Rb2Pt3S4 [Fmmm]
functional: RS-DDH
calculated largest gap near E<sub>F</sub>: 2.705 eV
calculated highest occupied to lowest unoccupied eigenvalue gap: 2.705 eV

monoclinic Zn<sub>7</sub>S<sub>5</sub>Te<sub>2</sub> [#8], point defect I<sub>Te</sub> (site 2 of 2), 25% I
functional: PBEsol
calculated largest gap near E<sub>F</sub>: 0.970 eV
calculated highest occupied to lowest unoccupied eigenvalue gap: 0.000 eV

monoclinic Mg<sub>3</sub>Pb<sub>3</sub>S<sub>4</sub>Se<sub>2</sub> [#5], point defect V<sub>Mg</sub> (q = 0) (next to 2 S and 2 Se), 36-atom cell
functional: HSE06
calculated largest gap near E<sub>F</sub>: 1.462 eV
calculated highest occupied to lowest unoccupied eigenvalue gap: 0.195 eV

trigonal CsVMo<sub>2</sub>O<sub>8</sub> [#147], point defect W<sub>Mo</sub>, 1 in 6
functional: r2SCAN
remark: doubtful: the cells may differ in a second way, such as a distortion that only some of them made, so their differences needn't come from the stated change
calculated largest gap near E<sub>F</sub>: 2.028 eV
calculated highest occupied to lowest unoccupied eigenvalue gap: 0.547 eV

Ta2Cr2O11 [R-3m], S substituting for O (site 3 of 3), 1 in 22
functional: rVV10
calculated largest gap near E<sub>F</sub>: 1.021 eV
calculated highest occupied to lowest unoccupied eigenvalue gap: 1.021 eV

hexagonal perovskite Ba<sub>5</sub>Nb<sub>4</sub>O<sub>15</sub>, point defect Sc<sub>Ba</sub> (site 3 of 3), 1 in 5
functional: HSE06
calculated largest gap near E<sub>F</sub>: 3.526 eV
calculated highest occupied to lowest unoccupied eigenvalue gap: 0.000 eV
experimental value: undoped Ba5Nb4O15 (P-3m1): band gap 3.8 eV

cubic Ca<sub>6</sub>SnO<sub>8</sub> [#225], point defect Bi<sub>Sn</sub>, 1 in 4
functional: RS-DDH
calculated largest gap near E<sub>F</sub>: 2.057 eV
calculated highest occupied to lowest unoccupied eigenvalue gap: 1.987 eV
total magnetic moment per cell: 1 Bohr magnetons
maximum atom-resolved spin moment: 0.170 Bohr magnetons

monoclinic hafnium trisulfide (HfS<sub>3</sub>) [#11]
functional: optB88-vdW
calculated largest gap near E<sub>F</sub>: 1.196 eV
calculated highest occupied to lowest unoccupied eigenvalue gap: 1.196 eV
experimental value: band gap 2.45 eV (monoclinic P2_1/m, single crystal, UV-VIS absorption)

Ba4Bi2O [P21/m], neutral H interstitial, 28-atom cell
functional: HISS
remark: doubtful: the k-mesh, or the interpolation on it, may be too coarse
calculated largest gap near E<sub>F</sub>: 1.089 eV
total magnetic moment per cell: 1 Bohr magnetons
maximum atom-resolved spin moment: 0.149 Bohr magnetons

tetragonal Ga<sub>2</sub>Se<sub>2</sub>Te [#109]
functional: r2SCAN+D3(BJ)-ATM
calculated largest gap near E<sub>F</sub>: 2.117 eV
calculated highest occupied to lowest unoccupied eigenvalue gap: 2.117 eV

monoclinic ordered Mg<sub>0.5</sub>Zn<sub>0.5</sub>S<sub>0.875</sub>Se<sub>0.125</sub> [#6], point defect N<sub>S</sub> (site 5 of 7), 1 in 14
functional: LDA
calculated largest gap near E<sub>F</sub>: 2.079 eV
calculated highest occupied to lowest unoccupied eigenvalue gap: 0.000 eV

trigonal Zr<sub>2</sub>TiS<sub>6</sub> [#164]
functional: HSE06+D3(BJ)
calculated largest gap near E<sub>F</sub>: 1.159 eV
calculated highest occupied to lowest unoccupied eigenvalue gap: 1.159 eV

trigonal Na<sub>2</sub>CdSTe [#156], point defect Hg<sub>Cd</sub>, 1 in 9
functional: r2SCAN
calculated largest gap near E<sub>F</sub>: 1.719 eV
calculated highest occupied to lowest unoccupied eigenvalue gap: 1.719 eV

ScNbO4 [Pnc2], Mo substituting for Nb, 1 in 4
functional: N12-SX
calculated largest gap near E<sub>F</sub>: 2.219 eV
calculated highest occupied to lowest unoccupied eigenvalue gap: 1.966 eV
total magnetic moment per cell: 1 Bohr magnetons
maximum atom-resolved spin moment: 0.812 Bohr magnetons
experimental value: undoped ScNbO4 (monoclinic wolframite-type, P2/c): band gap 4.8 eV (powder, UV-vis diffuse reflectance)

monoclinic ordered In<sub>0.25</sub>Al<sub>0.75</sub>P [#6]
functional: DD-r2SCANH
calculated largest gap near E<sub>F</sub>: 2.498 eV
calculated highest occupied to lowest unoccupied eigenvalue gap: 2.498 eV

Ba4OBr6 [P63mc]
functional: HSE06
calculated largest gap near E<sub>F</sub>: 5.654 eV
calculated highest occupied to lowest unoccupied eigenvalue gap: 5.654 eV